Task: estimate the PET-OMAD-S (machine-learned potential) result for KYS$_2$ (space group R$\bar{3}$m).
Answer: S_298.15 128.44 J/(mol K)

Task: estimate the PET-OMAD-S (machine-learned potential) result for zinc-blende GaN (space group F-43m).
Answer: orientation-averaged linear thermal expansion coefficient α$_L$(300 K) 4.079 ×10⁻⁶ K⁻¹, Grüneisen parameter at room temperature 0.842, Cp (300 K) 35.94 J/(mol K) and S_298.15 33.62 J/(mol K)
Experimentally, GaN (P63mc) has a heat capacity of 35.4 J/(mol K) (single crystal, 298 K, DSC) and a standard entropy of 36.5 J/(mol K) (powder, 298 K, heat-capacity calorimetry). Experimentally, GaN (hexagonal, P63mc) has a linear thermal expansion coefficient of 5.59 10⁻⁶/K.